{"compound": "SrPdAl4", "space_group": "Pmma", "method": "r²SCAN", "width of the hyperbolic region [eV]": 0.00, "mean imaginary dielectric constant ε₂ due to interband transitions at wavelengths of 800 to 2500 nm": 27}
{"compound": "Sc3CuSi2", "space_group": "Pnma", "method": "r²SCAN", "remark": "the crystal is unstable", "−ΔE_rxn with solid Ni [eV per Ni atom]": 0.96}
{"compound": "tetragonal V₃CrMn₄", "space_group": "No. 123", "method": "r²SCAN", "ρλ along the worst axis [×10⁻¹⁶ Ω m²]": 14.3, "current spin polarization [%]": 90}
{"compound": "monoclinic Ca₂NbN₃", "space_group": "No. 15", "method": "GGA-PBEsol", "average volume per atom [Å3/atom]": 15.4}
{"compound": "monoclinic Ti₄Ni₃Pd₂", "space_group": "No. 12", "method": "r²SCAN", "EFG V_zz (Pd) [×10²¹ V/m²]": -6.27, "asymmetry parameter η of the Pd EFG tensor": 0.88, "magnitude of the Pd quadrupole coupling constant [MHz]": 100, "maximum palladium nuclear quadrupole resonance (NQR) frequency [MHz]": 27.0}
{"compound": "BaMgAsF", "space_group": "P4/nmm", "system": "O on As's site", "method": "r2SCAN with HSE06 band edges", "ZPL energy for hole capture by the 0 charge state [eV]": 2.02, "Franck–Condon relaxation energy on hole trapping by the 0 charge state [eV]": 0.56, "mean phonon energy ħω for hole capture at q = 0 [meV]": 33, "lower-bound Huang-Rhys factor for capture of a hole by the defect with charge 0": 17.0, "classical hole capture barrier from the configuration coordinate diagram (initial charge 0) [eV]": 0.96, "PL peak position for radiative hole capture by the 0 charge state [eV]": 1.46}
{"compound": "orthorhombic FeCoPtAu₅", "space_group": "No. 25", "method": "GGA-PBEsol", "average volume per atom [Å3/atom]": 15.4}
{"compound": "cubic Y₂Rh₆P", "space_group": "No. 225", "method": "r²SCAN", "average volume per atom [Å3/atom]": 16.2}
{"compound": "alpha-B", "space_group": "R-3m", "system": "at 10 GPa", "observed": "B (R-3m) at ambient pressure: volume 7.32 Å³/atom (diffraction)", "method": "PET-OMAD-S (machine-learned potential)", "average volume per atom [Å3/atom]": 6.8}
{"compound": "K2Na4Fe2O5", "space_group": "P42/mnm", "method": "r2SCAN+U", "largest spin magnetic moment in an atom-centered sphere [μB]": 3.18, "energy by which the best altermagnetic configuration is favored over the best non-altermagnetic one [meV per magnetic atom]": -84}
{"compound": "rhombohedral SrNiF₆(11-20) on top of tetragonal InGaSb₂(001) [zincblende (100)]", "method": "r2SCAN+rVV10 with HSE06 band edges", "band offset VBM(SrNiF₆) − VBM(InGaSb₂) [eV]": -3.58, "band offset CBM(SrNiF₆) − CBM(InGaSb₂) [eV]": 0.144}
{"compound": "trigonal ScAlTeO₆", "space_group": "No. 163", "method": "r²SCAN", "bulk-to-shear modulus ratio": 1.76, "longitudinal sound velocity [km s⁻¹]": 7.97, "shear-wave speed c_s [km s⁻¹]": 4.53, "mean acoustic wave velocity [km s⁻¹]": 5.03, "Debye temp. [K]": 678, "minimum lattice contribution to the thermal conductivity [W/m-K]": 1.9}
{"compound": "hexagonal Y₁₀RhAl₃", "space_group": "No. 194", "system": "(10-11)-oriented surface, 2 Y termination above 2 Y and 3 Y and, on the other side, Y termination above 2 Al", "method": "r²SCAN", "average surface formation energy [J/m²]": 1.19, "isotropic part of the mean tensile surface stress [N/m]": 1.1}
{"compound": "cubic YLuF₆", "space_group": "No. 225", "method": "GGA-PBEsol", "electron effective mass m* [mₑ]": 0.63}
{"compound": "chalcopyrite CuBS₂(101) on top of cubic strontium oxide (100)", "method": "r2SCAN+rVV10 with HSE06 band edges", "band offset VBM(CuBS₂) − VBM(SrO) [eV]": 1.17, "band offset CBM(CuBS₂) − CBM(SrO) [eV]": -0.865}
{"compound": "orthorhombic Sc₃Sb₂Se", "space_group": "No. 71", "method": "PET-OMAD-S (machine-learned potential)", "bulk modulus K [GPa]": 78}
{"compound": "orthorhombic Mg₃CdHf₄Bi₄", "space_group": "No. 38", "method": "PET-OMat-S (machine-learned potential)", "G_H [GPa]": 23.15, "VRH Young's modulus [GPa]": 61.55, "ω_max(Γ) of the simulation cell [cm^-1]": 222.9, "energy of mixing ΔE_mix (reference states: MgHfBi and CdHfBi, both in space group I4/mmm) [meV atom⁻¹]": 1.036, "ν_VRH": 0.329, "longitudinal sound speed in the polycrystalline material [km s⁻¹]": 3.079}
{"compound": "monoclinic As₂SeS₂", "space_group": "No. 14", "system": "(110)-oriented surface, half a layer of S termination above As, half a layer of S, As, S, As, half a layer of S and Se, from the bulk band edges", "method": "HSE", "valence band maximum below the vacuum level [eV]": 6.03}
{"compound": "olivine-type Ca₂SiSe₄", "system": "antisite Se on the Si sublattice (SeSi), in the growth that favours it most", "method": "r2SCAN+rVV10 with HSE06 band edges", "remark": "further charges may be stable", "E_form (E_F at midgap) [eV]": 1.79}
{"compound": "amorphous Ge14Sb14As8Te64", "method": "r2SCAN+rVV10", "remark": "a learned potential made the glass", "optical relative permittivity ε_opt": 21.3, "static relative permittivity": 51.2}
{"compound": "gittinsite (CaZrSi₂O₇)", "system": "O vacancy (VO), site 2b at 0 0.23 0.5", "method": "HSE", "remark": "further charges may be stable", "(0/2+) CTL above the VBM [eV]": 4.08, "(0/2+) CTL below the CBM [eV]": 2.51}
{"compound": "SiSeS", "space_group": "C2/m", "system": "Mn on Si's site", "method": "r2SCAN+rVV10 with HSE06 band edges", "(-/0) CTL above the VBM [eV]": 1.44, "(-/0) CTL below the CBM [eV]": 1.70, "(2-/-) CTL above the VBM [eV]": 2.62, "(2-/-) CTL below the CBM [eV]": 0.52}
{"compound": "monoclinic NaInCr₂O₈·2H₂O", "space_group": "No. 12", "system": "electrons", "method": "HSE06+SOC", "maximum PF/τ at room temperature [×10¹⁰ W/(m K² s)]": 17, "maximum PF/τ at 600 K [×10¹⁰ W/(m K² s)]": 21, "maximum PF/τ at 900 K [×10¹⁰ W/(m K² s)]": 21}
{"compound": "amorphous Si₀.₂₁Se₀.₂₁S₀.₅₈", "method": "r2SCAN+rVV10", "remark": "a learned potential made the glass", "average Born effective charge of S [e]": -0.78, "average Born effective charge of Se [e]": -0.16, "average Born effective charge of Si [e]": 2.35}
{"compound": "BiRuTe", "space_group": "P21/c", "method": "r²SCAN", "elastic stiffness C11 [GPa]": 196, "elastic stiffness C12 [GPa]": 61.1, "elastic stiffness C13 [GPa]": 58.8, "elastic stiffness C22 [GPa]": 233, "elastic stiffness C23 [GPa]": 51.2, "elastic stiffness C33 [GPa]": 196}
{"compound": "Ca2AuAs", "space_group": "Fm-3m", "method": "vdW-DF", "remark": "without LO-TO splitting", "maximum zone-center phonon frequency (no LO-TO splitting) [cm^-1]": 179}
{"compound": "tetragonal Sr₂ScZn₃Sn₄", "space_group": "No. 115", "method": "r²SCAN", "remark": "metallic, and in good metals electrons carry most of the heat", "bulk-to-shear modulus ratio": 2.00, "longitudinal sound velocity [km s⁻¹]": 3.86, "shear-wave speed c_s [km s⁻¹]": 2.12, "mean acoustic wave velocity [km s⁻¹]": 2.36, "Debye temp. [K]": 238, "minimum lattice contribution to the thermal conductivity [W/m-K]": 0.52}
{"compound": "hexagonal Ca₅Pb₉MnSi₉O₃₃", "space_group": "No. 174", "observed": "density 5.69 g/cm³ (ganomalite, calculated from unit cell, X-ray cell)", "method": "r2SCAN+U", "shear modulus [GPa]": 33.2, "elastic modulus [GPa]": 81.1, "Poisson's ratio (μ)": 0.22, "crystal density [g/cm^3]": 5.66, "hydrostatic bulk modulus [GPa]": 45.6, "universal anisotropy": 0.45}
{"compound": "cubic Co₂₁Ge₂B₆", "space_group": "No. 225", "method": "r²SCAN", "mean force-constant self-term for Co [N/m]": 188, "mean force-constant self-term for Ge [N/m]": 129, "mean force-constant self-term for B [N/m]": 176}
{"compound": "monoclinic Ga₁₉P₇Se₁₃", "space_group": "No. 8", "method": "r2SCAN, static, by perturbation theory", "maximum co-polarised NLO coefficient d in the static limit [pm/V]": 100.58, "powder-averaged static SHG coefficient [pm/V]": 50.35}
{"compound": "tetragonal LiBa₂CuO₄", "space_group": "No. 123", "method": "GGA-PBEsol", "bulk modulus K [GPa]": 91}
{"compound": "MgCdZn2Te4", "space_group": "I-42m", "method": "r²SCAN", "thermal expansion contribution to the band gap temperature coefficient at room temperature [meV/K]": -0.08, "zero-point lattice expansion (ZPLE) contribution to the band gap ZPR [meV]": -16, "band gap shift at room temperature due to zero-point and thermal lattice expansion [meV]": -29}